In the lab, ZrPt3 (P63/mmc) shows a formation enthalpy of -552 kJ/mol (298 K). Calculations on L12 ZrPt3 in Pm-3m with DFT (PBE) yield a formation energy of -1.03 eV/atom.

With r2SCAN meta-GGA, we obtain for hcp Cd in P63/mmc a density of states within about 0.2 eV of the Fermi level of 0.205 states/eV per atom and a mean Fermi velocity of 15.02 10⁵ m/s.

When TlS (I4/mcm) is measured, the density is 7.61 g/cm³ (tetragonal). Calculations on tetragonal TlS in I4/mcm, tetragonal with r2SCAN+rVV10 yield a density of 7.61 g/cm³, an energy above competing phases of -1 meV/atom and a cohesive energy of 3.04 eV/atom.

With r2SCAN meta-GGA, we obtain for fluorite-type HgF₂ (uniaxial strain ∥ [111]: -1.6%) an energy relative to the unstrained cell of 0.410 meV/atom and a uniaxial stress, positive in tension of -0.568 GPa.

Calculations on Be₂TaHfB₂ in P6₃/mmc, hexagonal with r2SCAN meta-GGA yield a formation energy of -0.70 eV/atom.

With a learned potential, quasi-harmonic to first order, on a structure that the potential relaxed and DFT didn't, we obtain for NiLuAs in P6̄2m, hexagonal a thermal expansion along c at 300 K by a learned potential of 9.9 10⁻⁶/K.

Experimentally, KO3Br (R3m) has a bulk modulus of 18.8 GPa (powder, high-pressure X-ray diffraction). With DFT (PBEsol), we obtain for KO₃Br in R3m, rhombohedral a bulk modulus of 21 GPa.

With rev-vdW-DF2, we obtain for LaInOI2 in P4/nmm a density of 5.64 g/cm³ and an energy above competing phases of 47 meV/atom.

Calculations on LiCoC₂O₆ in R3̄, rhombohedral with r2SCAN meta-GGA yield a formation energy of -1.56 eV/atom.

Calculations on Nb₂PbO₆ in P2₁/c, monoclinic with r2SCAN meta-GGA yield a net magnetic moment of 0.00 μB/atom.

Calculations on C16 FeZr₂ (+1.5% axial strain along [100] at fixed cross-section) with DFT (PBEsol) (remark: without LO-TO splitting) yield a highest zone-center phonon frequency of 248 cm-1.

With r2SCAN+rVV10, for the best-conducting or the mean polarisation, we obtain for SnZnPt in R3̄m, rhombohedral (remark: above a zero of ε1 at 2.92 eV that is too damped to count) an energy of the lowest plasmon for the best-conducting or the mean polarisation of 14.59 eV.

Calculations on YbHgSn in P63mc with r2SCAN meta-GGA yield a phonon-limited resistivity at 300 K along the best direction in r2SCAN of 33.55 μΩ cm, a ratio of the highest to the lowest resistivity by direction in r2SCAN of 2.29, a phonon-limited resistivity at 77 K by Ziman's formula of 9.23 μΩ cm, a rise of the phonon-limited resistivity with temperature at 300 K in r2SCAN of 0.341 % per K, a Drude lifetime of the electrons at 300 K in r2SCAN of 24.2 fs and a plasma energy in r2SCAN of 2.21 eV.

Calculations on diamond-cubic Ge (biaxial ε∥ = +1.5%, (001) plane) with DFT (PBE) (remark: doubtful) yield a density of states within about 0.2 eV of the Fermi level of 0.036 states/eV per atom.

Calculations on Zn₃CuRbS₄ in R3m, rhombohedral with HSEsol yield a calculated least direct gap of 1.36 eV, a density of 4.32 g/cm³ and an energy above competing phases of 35 meV/atom.

Calculations on Mn₂Ni₃Bi₂O₁₂ in R3, rhombohedral with r2SCAN meta-GGA yield a density of 7.39 g/cm³ and a cohesive energy of 4.39 eV/atom.

With r2SCAN meta-GGA, we obtain for ordered Cd₀.₅Zn₀.₅S in I4̄2d, tetragonal a density of 4.51 g/cm³, an energy above competing phases of 8 meV/atom and a cohesive energy of 3.00 eV/atom.

With r2SCAN+rVV10, we obtain for ZnSr₃S₄ in R3m, rhombohedral a volume of 25.8 Å³/atom.

Calculations on Mn3Fe6Ga3Ge2 in Amm2 with r2SCAN meta-GGA yield a density of 7.76 g/cm³, an energy above competing phases of 49 meV/atom, a cohesive energy of 3.96 eV/atom and a states at Fermi level of 0.47 per eV per atom.

Calculations on NaHoTi2O6 in Pmn21 with r2SCAN meta-GGA (remark: 4f moments left out) yield a net magnetic moment of 0.00 μB/atom.

With DFT-LDA, we obtain for HgZnS2 in P63mc (remark: doubtful: it includes the strain energy of another functional's geometry) a formation energy of -0.55 eV/atom.

With DFT (PBEsol), we obtain for HfRuN in P3m1 a volume of 13.1 Å³/atom.

With DFT (PBE), we obtain for a film with its surfaces parallel to the (001) planes of ZrSiO₄ (~8 Å thick, outermost O replaced by S) an electron affinity of 4.69 eV.

With PBEsol+DMFT at 600 K, paramagnetic, we obtain for Ba₂GeTcO₆ in Cmmm, orthorhombic (double counting: following, kelvin: 600) a paramagnet's gap by DMFT of 0.9 eV, a paramagnet's largest lasting local moment along one axis by DMFT of 2.6 μB and a largest instantaneous local moment along one axis by DMFT of 2.81 μB.

As measured, bulk Mg3P2 (Ia-3) has a band gap of 1.6 eV (approximate value). With LAK, we obtain for the (112̄0) facet of Mg₃P₂ in P3̄m1, trigonal (12.4 Å thick film) a calculated smallest direct gap of 1.645 eV.

In the lab, Ag (P63/mmc) shows a volume of 17.81 Å³/atom (diffraction). With DFT (PBE), we obtain for hcp Ag in P63/mmc a volume of 17.9 Å³/atom.

Calculations on TiZr₆N₇ in R3̄m, rhombohedral (biaxial ε∥ = +0.5%, (0001) plane) with PET-OMat-S (machine-learned potential) yield an energy relative to the unstrained cell of 0.726 meV/atom and a mean in-plane stress, positive in tension of 1.966 GPa.

When VKO3 (orthorhombic, Pbcm) is measured, the density is 2.848 g/cm³ (calculated from measured cell, X-ray density). With r2SCAN+U, we obtain for VKO₃ in C2/m, monoclinic a density of 2.51 g/cm³ and an energy above competing phases of 38 meV/atom.

Calculations on Ta₂CeCsO₇ in P4/mmm, tetragonal with r2SCAN meta-GGA yield a largest atomic moment of 0.97 μB, a magnetisation of 0.07 T and a lead of parallel spins over the best other order of 2 meV per magnetic atom.

Experimentally, HgS (cinnabar, P3121) at ambient pressure has a longitudinal speed of sound of 2.4 km/s and a transverse speed of sound of 1.27 km/s. Experimentally, HgS (phase not stated) at ambient pressure has a Debye temperature of 152 K (calorimetric, extrapolated to 0 K). Calculations on β-HgS in F4̄3m, cubic (P = 1 GPa) with DFT (PBEsol) yield a longitudinal speed of sound in a polycrystal of 3.328 km/s, a transverse speed of sound in a polycrystal of 1.397 km/s and an elastic Debye temperature of 160.6 K.

Calculations on CsAu in Pm-3m (+1.2% biaxial strain in the (110) plane) with RPBE+D3 yield a hole mass (harmonic mean over directions) of 0.327 m_e, an energy relative to the unstrained cell of 0.461 meV/atom and a mean in-plane stress, positive in tension of 0.147 GPa.

As measured, BPS4 (alloy, Ibam) has a band gap of 3.3 eV (UV-vis-NIR spectroscopy). Calculations on BPS₄ in I4̄, tetragonal with DFT (PBEsol) yield a calculated band gap of 2.19 eV.